{"formula": "KH9C6O8 (P21, 48 atoms per cell, 296 K, diffraction)", "source": "experimental", "unit cell volume": "443 Å³, or 9.23 Å³ per atom"}
{"formula": "LaAlO3 (R-3c, hexagonal axes, 30 atoms per cell, diffraction)", "source": "experimental", "unit cell volume": "325.6 Å³, or 10.85 Å³ per atom"}
{"formula": "BaTiO3 (cubic, Pm-3m, 5 atoms per cell)", "source": "experimental", "unit cell volume": "65.5 Å³, or 13.10 Å³ per atom"}
{"formula": "Nb3Sn (beta-tungsten type, Pm-3n, Z = 2, single crystal, cubic phase, above 43 K transformation, x-ray diffraction)", "source": "experimental", "unit cell volume": "147.3 Å³, or 18.41 Å³ per atom"}
{"formula": "NH4ReO4 (scheelite type, I41/a, Z = 4)", "source": "experimental", "unit cell volume": "445.9 Å³, or 11.15 Å³ per atom"}
{"formula": "LiAlO2 (P41212, 16 atoms per cell)", "source": "experimental", "unit cell volume": "167.5 Å³, or 10.47 Å³ per atom"}
{"formula": "CsSn2Br5 (I4/mcm, 32 atoms per cell, diffraction structure refinement)", "source": "experimental", "unit cell volume": "1100 Å³, or 34.36 Å³ per atom"}
{"formula": "Ce2Ga12Cu (P4/nbm, Z = 2, 298 K, diffraction)", "source": "experimental", "unit cell volume": "573.6 Å³, or 19.12 Å³ per atom"}
{"formula": "ZrGeTe4 (orthorhombic layered, Cmc21, 24 atoms per cell, single crystal XRD)", "source": "experimental", "unit cell volume": "700.7 Å³, or 29.19 Å³ per atom"}
{"formula": "W (β (A15, Cr3Si type), Pm-3n, 8 atoms per cell, 298 K, varies with preparation method)", "source": "experimental", "unit cell volume": "128.8 Å³, or 16.10 Å³ per atom"}
{"formula": "LuB2Os3 (P6/mmm, 6 atoms per cell, polycrystal, 295 K, powder XRD)", "source": "experimental", "unit cell volume": "78.63 Å³, or 13.11 Å³ per atom"}
{"formula": "Na2CO3 (α, Na2SO4(I) type, P63/mmc, 12 atoms per cell, high-temperature hexagonal phase)", "source": "experimental", "unit cell volume": "159.3 Å³, or 13.27 Å³ per atom"}
{"formula": "NdSbAu (P63/mmc, 12 atoms per cell, 295 K, diffraction)", "source": "experimental", "unit cell volume": "299.3 Å³, or 24.94 Å³ per atom"}
{"formula": "Sr2IrO4 (K2MgF4 type, I4/mmm, Z = 2)", "source": "experimental", "unit cell volume": "195.5 Å³, or 13.96 Å³ per atom"}
{"formula": "Sr2Cu3S2O2 (I4/mmm, 18 atoms per cell, diffraction)", "source": "experimental", "unit cell volume": "280.3 Å³, or 15.57 Å³ per atom"}
{"formula": "CsFeF3 (6H, P63/mmc, Z = 6, X-ray diffraction)", "source": "experimental", "unit cell volume": "488.3 Å³, or 16.28 Å³ per atom"}